First-principles data

L12 Ag$_3$Au was studied in r²SCAN, where its Drude plasma energy (mean over directions) equals 8.484 eV and its resistivity times mean free path, ρλ (mean over directions) equals 9.735 10⁻¹⁶ Ω m².
Within G0W0 with spin-orbit coupling, hexagonal KZnP (space group P6$_3$/mmc) is found to have a theoretical band gap of 1.98 eV.
Within r²SCAN+rVV10, RbK3Pt2C4 (space group P21/m) is found to have a theoretical band gap of 1.20 eV.
Within GGA-PBEsol, cubic KH (potassium hydride) (space group Fm$\bar{3}$m) is found to have a volume of 22.0 Å³ per atom. In experiments on it, the volume is 23.15 Å³/atom (diffraction).
Within HSE, monoclinic Pb$_5$SiO$_4$(PO$_4$)$_2$ (space group P2$_1$/m) is found to have a theoretical least direct gap of 4.38 eV.
Within r²SCAN+U, tetragonal KFeF$_4$ (potassium tetrafluoroferrate(III)) (space group I4$_1$/a) is found to have a density of 3.01 g/cm³.
monoclinic Na$_3$Mn$_2$Sb$_3$O$_{12}$ (space group P2) was studied in r²SCAN+U (remark: the magnetic order is undecided), where its magnetic moment equals 0.10 μB per atom.
orthorhombic LiC (space group Immm) (at 2 GPa) was studied in GGA-PBEsol, where its lowest optical phonon at the zone centre (negative if imaginary) equals 300.0 cm⁻¹.